DFT results

Task: estimate the r2SCAN result for PtPd4Cu4 intermetallic in I4/mmm.
Answer: lattice constant a 8.090 Å and lattice constant c 3.732 Å

Q: What does vdW-DF-cx give for EuGa2Se4 in Fddd?
A: The lattice constant a is 12.765 Å, the lattice constant b is 21.033 Å and the lattice constant c is 21.218 Å.
When EuGa2Se4 (Fddd) is measured, a = 12.736, b = 21.336, c = 21.579 Å (diffraction, on the paper's own axes).

Task: estimate the r2SCAN+D3(BJ) result for Pt5Se6Te4 in P3m1 (at 1.5 GPa).
Answer: lattice constant a 3.867 Å, lattice constant c 24.86 Å, density 10.11 g/cm³, mean distance to the nearest neighbour 2.580 Å, shortest distance from Se to its first shell of neighbours 2.546 Å and longest distance from Se to its first shell of neighbours 2.568 Å

Q: What does r2SCAN give for Ca substituting for Pb (Ca(Pb)) (site 2 of 2) in lead oxide Pb3O4 in Pbam (sublattice concentration 1/12)?
A: The lattice constant a is 6.688 Å, the lattice constant b is 10.00 Å, the lattice constant c is 3.441 Å, the mean distance from the doped site to its 6 nearest neighbours is 2.454 Å and the change in volume per atom is -3.543 %.

Task: estimate the r2SCAN result for B substituting for C (B(C)) in nickel gold carbide Ni3AuC in Pm-3m (sublattice concentration 1/7).
Answer: lattice constant a 3.815 Å, mean distance from the doped site to its 6 nearest neighbours 1.951 Å and change in volume per atom 0.419 %

Q: What does PBE give for fluorite-type Ga2Au?
A: The lattice constant a is 6.210 Å.
When it is measured, a = 6.08 Å (fluorite, 298 K).

Task: estimate the HSE06 result for Mn substituting for Zn (Mn(Zn)) in orthorhombic ZnSiN2 in Pna21 (sublattice concentration 1/8).
Answer: lattice constant a 5.245 Å, lattice constant b 6.293 Å, lattice constant c 5.027 Å, mean distance from the doped site to its 4 nearest neighbours 2.101 Å and change in volume per atom 0.723 %

Q: What does optB88-vdW give for Na2Mg(CO3)2 in R-3?
A: The lattice constant a is 4.952 Å and the lattice constant c is 16.307 Å.
Experimentally, it has a = 4.96, c = 16.53 Å.

Q: What does r2SCAN+rVV10 give for the titanium tin platinum sulfide TiSnPtS6 in Cm?
A: The lattice constant a is 13.25 Å, the lattice constant b is 3.542 Å, the lattice constant c is 8.172 Å, the density is 4.981 g/cm³, the mean distance to the nearest neighbour is 2.418 Å and the β of the conventional cell is 105.7 °.

Task: estimate the HSE06+D3 result for BSe in R-3m (at 1 GPa).
Answer: lattice constant a 3.225 Å, lattice constant c 21.02 Å, density 4.725 g/cm³, mean distance to the nearest neighbour 1.877 Å, shortest distance from Se to its first shell of neighbours 2.072 Å and longest distance from Se to its first shell of neighbours 2.072 Å

Task: estimate the r2SCAN result for O substituting for N (O(N)) (site 2 of 8) in indium gallium aluminum nitride In3GaAl4N8 in P3m1 (sublattice concentration 1/32).
Answer: lattice constant a 3.272 Å, lattice constant c 21.46 Å, mean distance from the doped site to its 4 nearest neighbours 2.112 Å and change in volume per atom 0.271 %

Task: estimate the r2SCAN result for stannite Cu2ZnGeSe4 in I-42m.
Answer: lattice constant a 5.579 Å, lattice constant c 11.19 Å, density 5.541 g/cm³, mean distance to the nearest neighbour 2.405 Å, shortest distance from Zn to its first shell of neighbours 2.477 Å and longest distance from Zn to its first shell of neighbours 2.477 Å
As measured, Cu2ZnGeSe4 (I-42m) has a = 5.61, c = 11.047 Å (stannite, 300 K) and a density of 5.5 g/cm³ (tetragonal stannite, observed).

Q: What does r2SCAN give for Au7Ni2 in P-31m?
A: The lattice constant a is 4.960 Å, the lattice constant c is 6.797 Å, the density is 17.16 g/cm³, the mean distance to the nearest neighbour is 2.724 Å, the shortest distance from Ni to its first shell of neighbours is 2.719 Å and the longest distance from Ni to its first shell of neighbours is 2.864 Å.

Q: What does r2SCAN give for HfZrCo2Zn intermetallic in Imm2 (uniaxially strained by +0.75% along [010])?
A: The lattice constant a is 4.026 Å, the lattice constant b is 5.217 Å, the lattice constant c is 7.359 Å, the density is 9.733 g/cm³, the mean distance to the nearest neighbour is 2.463 Å and the shortest distance from Hf to its first shell of neighbours is 2.610 Å.

Task: estimate the HSE06+D3 result for orthorhombic As2O5.
Answer: lattice constant a 4.621 Å, lattice constant b 8.402 Å and lattice constant c 8.631 Å
In the lab, it shows a = 4.626, b = 8.449, c = 8.646 Å (diffraction, on the paper's own axes).

Q: What does PBEsol give for AuGeTe4 in C2/m (biaxial ε_∥ = -2.4%, (010) plane)?
A: The lattice constant a is 12.33 Å, the lattice constant b is 4.284 Å, the lattice constant c is 6.915 Å, the density is 8.515 g/cm³, the mean distance to the nearest neighbour is 2.770 Å and the shortest distance from Te to its first shell of neighbours is 2.736 Å.

Q: What does rVV10 give for α-SnSe?
A: The lattice constant a is 11.845 Å, the lattice constant b is 4.248 Å and the lattice constant c is 4.593 Å.
Experimentally, SnSe (Pnma) has a = 11.48, b = 4.15, c = 4.43 Å (orthorhombic Pnma layered, ceramic, 300 K, Pnma setting, XRD, on the paper's own axes).